Calculations on AgSbO3 (space group Fd-3m) with DFT-r2SCAN yield a distance to the convex hull of 0.0 meV/atom, a cohesive energy per atom of 3.94 eV atom⁻¹, a crystallographic density Dx of 6.78 g cm⁻³ and a ΔEf with SOC of -1.140 eV atom⁻¹.
With PET-MAD-S 1.6+D3(BJ) (machine-learned potential), we obtain for β-indium monoselenide (uniaxial [0001] strain of -1%) (remark: without LO-TO splitting) a maximum zone-center phonon frequency (no LO-TO splitting) of 233 1/cm. When unstrained InSe (P63/mmc) is measured, the highest zone-centre phonon is 227 cm⁻¹ (micro-Raman at room temperature).
Calculations on rhombohedral VAgBr₆ (space group R-3) with r2SCAN+rVV10 yield a formation energy per atom of -0.66 eV atom⁻¹.
With DFT-r2SCAN, we obtain for tetragonal SnCu₃Pd₄ (space group P4/mmm) a 4d-projected electron count per Pd site in the occupied bands of 9.4, a normalized first moment of the occupied Pd 4d projected density of states about EF of -3.23 eV, a 3d-projected electron count per Cu site in the occupied bands of 9.8, a normalized first moment of the occupied Cu 3d projected density of states about EF of -2.35 eV, a 5s-projected electron count per Sn site in the occupied bands of 1.3 and a normalized first moment of the occupied Sn 5s projected density of states about EF of -8.52 eV.
Calculations on orthorhombic Zn₃Co₆SiGe₂ (space group Cmmm) with DFT-r2SCAN yield a crystallographic density Dx of 8.896 g cm⁻³, a mean distance to the closest neighbouring atom of 2.401 angstrom, a unit-cell edge length a of 3.974 angstrom, a unit-cell parameter b of 11.95 angstrom, a cell length c of 5.688 angstrom and an average bond length from Si to its 8 closest atoms of 2.372 angstrom.
Calculations on tetragonal Y₄Si₂O₇S₃ (space group I4₁/amd) with DFT-r2SCAN yield a first-neighbor distance r(Si–O) of 1.62 angstrom, a first-neighbor distance r(Y–O) of 2.28 angstrom and a first-neighbor distance r(Y–S) of 2.77 angstrom.
Calculations on an antifluorite Be₂C(111)/cubic CdTe(111)B heterostructure with r2SCAN+rVV10 with HSE06 band edges yield a VBO (Be₂C − CdTe) of 0.69 eV and a CBO (Be₂C − CdTe) of 1.31 eV.
With SevenNet-l3i5+D3(BJ) (machine-learned potential), we obtain for tetragonal ScYO₂S (space group P4mm) (remark: without LO-TO splitting) a maximum zone-center phonon frequency (no LO-TO splitting) of 565 1/cm.